Computed values

Compound  Symmetry  System  Functional  Result  measured
rhombohedral NiMn5(PO4)6  R3  -  r²SCAN+U  net magnetization 0.31 Bohr magnetons per atom  -
orthorhombic TaRhPt  Imm2  -  r2SCAN  average atomic basin volume of tantalum from Bader analysis 12.5 Å3; average atomic basin volume of rhodium from Bader analysis 15.8 Å3; average atomic basin volume of platinum from Bader analysis 18.0 Å3  -
ScMg5Cu6  Cmmm  -  r2SCAN  volume-specific absorption cross-section σ_abs/V of a small sphere in H₂O (400–700 nm) 18 μm²/μm³; volume-specific absorption cross-section σ_abs/V of a small sphere in H₂O (700–1350 nm) 2.7 μm²/μm³  -
orthorhombic Cu2GeTe3  Imm2  -  r²SCAN+rVV10  worst-axis resistivity scaling figure of merit ρ0 × λ 153 ×10⁻¹⁶ Ω m²  -
MgIr3  Imm2  -  PBEsol  mean density of states in a window of roughly ±0.2 eV centred on EF 0.469 states/eV per atom; ⟨vF⟩ 5.517 10⁵ m/s  -
rhombohedral Sc4As2S3  R-3m  -  r²SCAN+rVV10  net magnetization 0.00 Bohr magnetons per atom  -
orthorhombic Rh5Ge3  Cmmm  -  r²SCAN+SOC  E_f -0.41 eV atom⁻¹  -
polar orthorhombic ZrO2  -  -  rigid-ion Morse (force field)  V/N 11.4 A^3/atom  volume 11.28 Å³/atom (diffraction)
monoclinic Zn3S2Se  Pm  neutral vacant Zn site (Va(Zn)) (site 6 of 6), simulation box of 24 atoms  r2SCAN  average outward displacement of the defect's nearest neighbors -0.045 angstrom; largest displacement of a host atom 0.159 angstrom  -
orthorhombic Ca5LaGeSbN2  Pmmm  -  HSE06  calculated E_gap 0.00 eV  -
monoclinic LiMnPaO5  C2/c  -  r²SCAN+U  main component Vzz of the EFG tensor at Li 0.073 ×10²¹ V/m²; EFG asymmetry parameter η at the Li site 0.20; magnitude of the Li quadrupole coupling constant 0.071 MHz; highest-frequency Li NQR line 0.035 MHz; main component Vzz of the EFG tensor at Mn -1.92 ×10²¹ V/m²; EFG asymmetry parameter η at the Mn site 0.32  -
orthorhombic NiCoFeO4  Imma  -  HSE06  max. abs. magnetic moment per Fe atom (within atomic spheres) 3.77 Bohr magnetons; max. abs. magnetic moment per Ni atom (within atomic spheres) 1.63 Bohr magnetons  -